Computed values

Calculations on Cu7Rh (space group Fm-3m) with PBEsol+DMFT yield a γ of 10.272 mJ/(mol K²).

Calculations on Zn3La3Si (space group Imm2) with r2SCAN meta-GGA yield an energy above the ground-state hull of 59 meV per atom, an E_coh per atom of 3.44 eV per atom, a D(E_F) of 0.73 per eV per atom, a Sommerfeld parameter γ from the bare DOS at E_F of 12.04 mJ/(mol K²) and a crystal density of 5.91 g/cc.

Calculations on Y2Mg3Cu (space group P63/mmc) with r2SCAN meta-GGA yield an energy above the ground-state hull of 92 meV per atom, an E_coh per atom of 2.94 eV per atom, a D(E_F) of 0.89 per eV per atom, a Sommerfeld parameter γ from the bare DOS at E_F of 12.54 mJ/(mol K²) and a crystal density of 3.74 g/cc.

With r2SCAN meta-GGA, we obtain for Au5Sn:Zn (1 Zn_Sn per 4 Sn sites) a volume change vs. the unreacted elements of -3.24 %, a heat of formation of -0.0380 eV/atom and a ΔE vs. competing phases of 0.035 eV/atom.

Calculations on SnAlPd2Sr (space group P4/nmm) with r2SCAN meta-GGA yield an energy above the ground-state hull of 108 meV per atom, an E_coh per atom of 4.12 eV per atom, a D(E_F) of 0.57 per eV per atom, a Sommerfeld parameter γ from the bare DOS at E_F of 6.70 mJ/(mol K²), a crystal density of 6.82 g/cc and a formation energy per atom including spin-orbit coupling of -0.745 eV per atom.

Calculations on BiCa2O4 (space group Pbam) with r2SCAN meta-GGA yield an energy above the ground-state hull of 42 meV per atom, an E_coh per atom of 4.87 eV per atom, a D(E_F) of 0.31 per eV per atom, a Sommerfeld parameter γ from the bare DOS at E_F of 5.04 mJ/(mol K²), a crystal density of 5.86 g/cc and a formation energy per atom including spin-orbit coupling of -2.258 eV per atom.

With r2SCAN meta-GGA, we obtain for Ca2MgScSe4 (space group P2/m) an energy above the ground-state hull of 59 meV per atom, an E_coh per atom of 4.43 eV per atom, a D(E_F) of 0.34 per eV per atom, a Sommerfeld parameter γ from the bare DOS at E_F of 6.40 mJ/(mol K²) and a crystal density of 4.20 g/cc.

Calculations on RuTiP (space group P-62m) with r2SCAN meta-GGA yield an energy above the ground-state hull of 12 meV per atom, an E_coh per atom of 5.89 eV per atom, a D(E_F) of 0.90 per eV per atom, a Sommerfeld parameter γ from the bare DOS at E_F of 6.39 mJ/(mol K²) and a crystal density of 7.29 g/cc.

With a learned potential, harmonic, on a structure that the potential relaxed and DFT didn't, we obtain for CuScO2 (space group R-3m) an upper edge divided by lower edge of the lowest-frequency gap in the phonon spectrum computed with a machine-learning force field (1 without a gap) of 1, a vibrational zero-point energy calculated with a machine learning force field of 64.8 meV per atom and a vibrational entropy at 298 K from a machine-learning potential of 81.6 J/(mol K).

Calculations on V2SnS5Te (space group P3m1) (+1% biaxial strain parallel to (0001)) with PBEsol+DMFT yield a γ of 45.990 mJ/(mol K²).

With r²SCAN+U+rVV10, we obtain for NiS2O6F2 (space group P-3) a heat capacity at constant volume (50 K) of 35 J/(mol K), a heat capacity at constant volume (100 K) of 82 J/(mol K), a heat capacity at constant volume (200 K) of 141 J/(mol K), a heat capacity at constant volume (298 K) of 177 J/(mol K), a heat capacity at constant volume (600 K) of 233 J/(mol K) and a heat capacity at constant volume (1000 K) of 257 J/(mol K).

Calculations on Hf2NiAl3 (space group R-3m) with PBEsol+DMFT yield a γ of 10.938 mJ/(mol K²).

Calculations on In3AuAg2Ca3 (space group P-62m) with r2SCAN meta-GGA yield an energy above the ground-state hull of 27 meV per atom, an E_coh per atom of 3.04 eV per atom, a D(E_F) of 0.55 per eV per atom, a Sommerfeld parameter γ from the bare DOS at E_F of 11.61 mJ/(mol K²), a crystal density of 6.68 g/cc and a formation energy per atom including spin-orbit coupling of -0.539 eV per atom.

With r²SCAN, harmonic, we obtain for CsCl-type FeSi an upper-to-lower edge frequency ratio of the lowest phonon band gap (r2SCAN, 1 if no gap) of 1, a vibrational zero-point energy at the r²SCAN level of 58.2 meV per atom and a S_vib(298 K, r2SCAN) of 36.2 J/(mol K). In experiments on FeSi (P213), the standard entropy is 11 cal/(mol K) (298 K).

With r2SCAN meta-GGA, we obtain for AlB2-type NbB2 an energy above the ground-state hull of 0.0 meV per atom, an E_coh per atom of 7.03 eV per atom, a D(E_F) of 0.33 per eV per atom, a Sommerfeld parameter γ from the bare DOS at E_F of 2.34 mJ/(mol K²) and a crystal density of 6.87 g/cc. Measurements on it find a cohesive energy of 7.05 eV per atom (hexagonal, atomization energy from thermochemical data at 298 K), a Sommerfeld coefficient of 2.22 mJ/(mol K²) (roughly, below 10 K, by relaxation calorimetry, on a polycrystal) and a density of 6.98 g/cm³ (hexagonal).

With r²SCAN+U, we obtain for VSnCa2O6 (space group P21/c) a heat capacity at constant volume (50 K) of 20 J/(mol K), a heat capacity at constant volume (100 K) of 74 J/(mol K), a heat capacity at constant volume (200 K) of 155 J/(mol K), a heat capacity at constant volume (298 K) of 195 J/(mol K), a heat capacity at constant volume (600 K) of 233 J/(mol K) and a heat capacity at constant volume (1000 K) of 243 J/(mol K).

With r2SCAN meta-GGA, we obtain for HfPtSb (space group Pnma) an energy above the ground-state hull of 251 meV per atom, an E_coh per atom of 5.56 eV per atom, a D(E_F) of 0.40 per eV per atom, a Sommerfeld parameter γ from the bare DOS at E_F of 2.79 mJ/(mol K²), a crystal density of 13.44 g/cc and a formation energy per atom including spin-orbit coupling of -0.680 eV per atom.

Calculations on LaSc2Zr (space group R3m) with r2SCAN meta-GGA yield an energy above the ground-state hull of 88 meV per atom, an E_coh per atom of 4.34 eV per atom, a D(E_F) of 1.07 per eV per atom, a Sommerfeld parameter γ from the bare DOS at E_F of 10.12 mJ/(mol K²) and a crystal density of 4.95 g/cc.

Calculations on Si0.79Al0.21O0.42N0.98 glass with r²SCAN+rVV10 (remark: a learned potential made the glass) yield a S_vib at T = 300 K of 1.32 k_B per atom and a zero point energy E_ZP of 107 meV per atom.

With r2SCAN meta-GGA, we obtain for Bi2YbO4Cl (space group P4/mmm) a heat capacity at constant volume (50 K) of 47.2 J/(mol K), a heat capacity at constant volume (100 K) of 92.8 J/(mol K), a heat capacity at constant volume (200 K) of 145.6 J/(mol K), a heat capacity at constant volume (298 K) of 169.6 J/(mol K), a heat capacity at constant volume (600 K) of 191.2 J/(mol K) and a heat capacity at constant volume (1000 K) of 196.0 J/(mol K).

Calculations on Au2PdF8 (space group P21/c) with r2SCAN meta-GGA yield a lattice vibrational entropy at 50 K of 41 J/(mol K), a lattice vibrational entropy at 100 K of 107 J/(mol K), a lattice vibrational entropy at 200 K of 219 J/(mol K), a lattice vibrational entropy at 298 K of 305 J/(mol K), a lattice vibrational entropy at 600 K of 478 J/(mol K) and a lattice vibrational entropy at 1000 K of 615 J/(mol K).

Calculations on BiAuLa (space group P63/mmc) with r²SCAN+rVV10 yield an energy above the ground-state hull of 30 meV per atom, an E_coh per atom of 4.48 eV per atom, a D(E_F) of 0.04 per eV per atom, a Sommerfeld parameter γ from the bare DOS at E_F of 0.30 mJ/(mol K²), a crystal density of 10.74 g/cc and a formation energy per atom including spin-orbit coupling of -0.937 eV per atom.

With harmonic phonons (r²SCAN, with PBEsol's Born charges), we obtain for PtMgGd2O6 (space group P21/c) (element: O) an upper-to-lower edge frequency ratio of the lowest phonon band gap (r2SCAN, 1 if no gap) of 1.02, a vibrational zero-point energy at the r²SCAN level of 63.5 meV per atom, a S_vib(298 K, r2SCAN) of 204 J/(mol K), a harmonic heat capacity C_V at 298 K (r2SCAN) of 194 J/(mol K), an average vibrational frequency of O (r2SCAN) of 434 cm^-1 and an O-sublattice mean force constant at the r2SCAN level of 200 N/m.

With r²SCAN+rVV10, we obtain for Ce2PBr2 (space group P-3m1) an energy above the ground-state hull of 0.0 meV per atom, an E_coh per atom of 5.00 eV per atom, a D(E_F) of 0.42 per eV per atom, a Sommerfeld parameter γ from the bare DOS at E_F of 5.00 mJ/(mol K²) and a crystal density of 5.15 g/cc.

Calculations on HfPu3Rb4Te8 (space group R-3m) with r²SCAN+rVV10 yield an energy above the ground-state hull of 5 meV per atom, an E_coh per atom of 3.93 eV per atom, a D(E_F) of 0.54 per eV per atom, a Sommerfeld parameter γ from the bare DOS at E_F of 20.2 mJ/(mol K²), a crystal density of 6.32 g/cc and a formation energy per atom including spin-orbit coupling of -1.326 eV per atom.

With PBEsol+DMFT, we obtain for NiTa (space group P4/nmm) a γ of 2.892 mJ/(mol K²).

With r2SCAN meta-GGA, we obtain for Ga5Mn2Ti (space group I4/mmm) an energy above the ground-state hull of 10 meV per atom, an E_coh per atom of 3.47 eV per atom, a D(E_F) of 0.31 per eV per atom, a Sommerfeld parameter γ from the bare DOS at E_F of 5.92 mJ/(mol K²) and a crystal density of 7.24 g/cc.

With r2SCAN meta-GGA, we obtain for Au2NdSi2 (space group I4/mmm) (remark: 4f levels left out) an energy above the ground-state hull of 0.0 meV per atom, a D(E_F) of 0.24 per eV per atom, a Sommerfeld parameter γ from the bare DOS at E_F of 2.80 mJ/(mol K²), a crystal density of 10.38 g/cc and a formation energy per atom including spin-orbit coupling of -0.656 eV per atom.

With r2SCAN meta-GGA, we obtain for ZnAgY2As2O2 (space group P-4m2) an energy above the ground-state hull of 76 meV per atom, an E_coh per atom of 4.91 eV per atom, a D(E_F) of 0.18 per eV per atom, a Sommerfeld parameter γ from the bare DOS at E_F of 3.36 mJ/(mol K²) and a crystal density of 6.25 g/cc.

Calculations on MgMnScO4 (space group P2/m) with PET-OMat, harmonic, on a structure that the potential relaxed and DFT didn't yield an upper edge divided by lower edge of the lowest-frequency gap in the phonon spectrum computed with a machine-learning force field (1 without a gap) of 1, a vibrational zero-point energy calculated with a machine learning force field of 66.5 meV per atom and a vibrational entropy at 298 K from a machine-learning potential of 123.9 J/(mol K).

Calculations on Ru5Ge (space group P-3m1) with PBEsol+DMFT yield a γ of 22.110 mJ/(mol K²).

With r²SCAN with the coupling to phonons, we obtain for AlB2-type TiB2 (space group P6/mmm) a Sommerfeld constant from r2SCAN with any spin-orbit coupling correction included of 1.06 mJ/(mol K²). In the lab, TiB2 (P6/mmm) shows a Sommerfeld coefficient of 1.08 mJ/(mol K²).